DFT results

r²SCAN shifted to the HSE06 gap gives Zn₃As₂O₆ [Pbam, no. 55] a refractive index for 589 nm light polarised parallel to the a-axis of 1.80, a refractive index at 589 nm for light polarized along b of 1.82 and a refractive index along the c axis at 589 nm of 1.85. Measurements on it find a refractive index of 1.79 (reinerite, at 589 nm, middle principal value).
DFT (r2SCAN) predicts that FrCaBO₃ [P2₁3, no. 198] (at T = 300 K) has a median speed of heat-carrying phonons of 1.7 km s⁻¹.
hybrid DFT (HSE06) gives Mg₃Pt₃Ge [R3̄m, no. 166] (with the lattice vectors of Mg₃Rh₃Ge) a calculated E_gap of 0.00 eV.
DFT (r2SCAN) gives ordered ZnS₀.₈Te₀.₂ [I4̄, no. 82] a directionally averaged hole effective mass (harmonic mean) of 0.413 m_e.
DFT (r2SCAN) predicts that Ti₉Fe₂Ru₁₈B₈ [P4/mbm, no. 127] has a DOS at the Fermi level of 0.28 per eV per atom.
DD-RSH-CAM predicts that Mg at the Ga position in monoclinic Ga₂O₃ (site multiplicity 4, Wyckoff letter i, coordinates 0.34, 0, 0.19) (remark: further charges may be stable) has a zero-phonon line (ZPL) for electron capture at q = 0 of 3.53 eV, a reorganization energy for electron capture by the q = 0 defect of 1.52 eV, an average phonon energy for electron capture in charge state 0 of 53 meV, a lower limit on the Huang–Rhys factor for electron capture by a center of charge 0 of 28.9, a classical ΔEb for nonradiative electron capture at charge 0 of 0.66 eV and an emission peak energy for radiative electron capture in charge state 0 of 2.01 eV.
hybrid DFT (HSE06) gives YScCu2O2Te2 [P4mm] a calculated E_gap of 1.26 eV.
DFT-PBEsol predicts that VNi [I4₁/amd, no. 141] has a bulk modulus B of 213 GPa.
r²SCAN+rVV10 gives CaPb₂Br₆ [R3̄m, no. 166] a ΔHf of -1.44 eV/atom.
HSE06 with spin–orbit coupling predicts that wurtzite InAs [P6₃mc, no. 186] has an undoped conductivity σ along lattice vector a divided by scattering time τ at room temperature of 0.00074 ×10¹⁸ per Ω m s, an undoped conductivity σ along lattice vector a divided by scattering time τ at 600 K of 0.073 ×10¹⁸ per Ω m s, an undoped conductivity σ along lattice vector a divided by scattering time τ at 900 K of 0.39 ×10¹⁸ per Ω m s, an undoped electrical conductivity over relaxation time along the c axis at room temperature of 0.00075 ×10¹⁸ per Ω m s, an undoped electrical conductivity over relaxation time along the c axis at 600 K of 0.075 ×10¹⁸ per Ω m s and an undoped electrical conductivity over relaxation time along the c axis at 900 K of 0.42 ×10¹⁸ per Ω m s.
r²SCAN with spin–orbit coupling predicts that electron transport in half-Heusler TmNiSb (remark: The undoped crystal's own electrons and holes change the coefficient by 10 μV/K or more up to 10¹⁹ per cm³ at 600 K and up to 10²⁰ at 900 K, and the second set's often at heavier doping and lower temperature too. Those values, of which some even have their sign reversed, hang on the gap, and on giving electrons and holes the same relaxation time. In the DFT code and without spin-orbit coupling, HSE06 gives these bands a gap of 0.41 eV) has a highest power factor normalised by the relaxation time at room temperature of 23 ×10¹⁰ W/(m K² s), a highest power factor normalised by the relaxation time at 600 K of 57 ×10¹⁰ W/(m K² s) and a highest power factor normalised by the relaxation time at 900 K of 97 ×10¹⁰ W/(m K² s).
vdW-DF2 gives Ba2ScAsS3O3 [Fmm2] (remark: doubtful: the cell and its end members may not have kept one structure) a mixing enthalpy with respect to Fm3̄m Ba₂ScAsO₆ and Fm3̄m Ba₂ScAsS₆ of 186.6 meV/atom.
r²SCAN+U predicts that Rb3Pu(PO4)2 [C2/m] has a magnetization of 0.25 T.
DFT (r2SCAN) gives Li2ThAs2 [P-3m1] a calculated lowest direct bandgap of 1.66 eV and a calculated fundamental gap including spin–orbit effects of 1.31 eV.
DFT (r2SCAN) gives Na₂Ba₆Cr₂Ru₂O₁₇ [P6₃/mmc, no. 194] an average volume per atom of 15.1 Å³/atom. Experimentally, it has a volume of 15.05 Å³/atom (diffraction).
DFT (LDA) predicts that ordered Mg₀.₅Hg₀.₅Te [Pmn2₁, no. 31] (remark: doubtful: it includes the strain energy of another functional's geometry) has a ΔHf of -0.45 eV/atom.
r²SCAN+rVV10 gives Cs₂FeTe₂ [Ibam, no. 72] a c-axis electron effective mass of 3.6 m_e.
DFT (r2SCAN) gives K₂Th(AsO₄)₂ [P2₁/c, no. 14] a second-order elastic constant C11 of 81.0 GPa, a second-order elastic constant C12 of 39.5 GPa, a second-order elastic constant C13 of 22.5 GPa, a second-order elastic constant C22 of 124 GPa, a second-order elastic constant C23 of 20.1 GPa and a second-order elastic constant C33 of 86.8 GPa.
rVV10 gives ZrPtSe2Te2 [C2/m] an average volume per atom of 26.1 Å³/atom.
DFT-PBEsol predicts that ScHfN₂ [R3̄m, no. 166] has a shear modulus of 185 GPa and a Young's modulus of 444 GPa.
DFT (r2SCAN) gives ordered Sr₀.₅Ca₀.₅CO₃ [Pmc2₁, no. 26] a shear modulus of 30.6 GPa, a Young's modulus of 81.0 GPa, a Poisson's ratio ν of 0.32, a ρ_calc of 3.34 g/cm^3, an inverse volume compressibility of 76.4 GPa and an A^U of 0.85.
DFT (r2SCAN) gives a neutral Se vacancy in K2Mo9Se9 [P63/m] (Se-rich) a formation energy E_f of 3.08 eV.
DFT (r2SCAN) predicts that La3SnC [Pm-3m] has a volume-normalised absorption cross-section of a small spherical particle in water over 400–700 nm of 14 μm²/μm³ and a volume-normalised absorption cross-section of a small spherical particle in water over 700–1350 nm of 7.3 μm²/μm³.
DFT (r2SCAN) gives C40 TaGe₂ an interband contribution to ε2 at 0.5 eV of 42, an interband contribution to ε2 at 0.75 eV of 35, an interband contribution to ε2 at 1 eV of 30, an interband contribution to ε2 at 1.25 eV of 23, an interband contribution to ε2 at 1.5 eV of 19 and an interband contribution to ε2 at 2 eV of 30.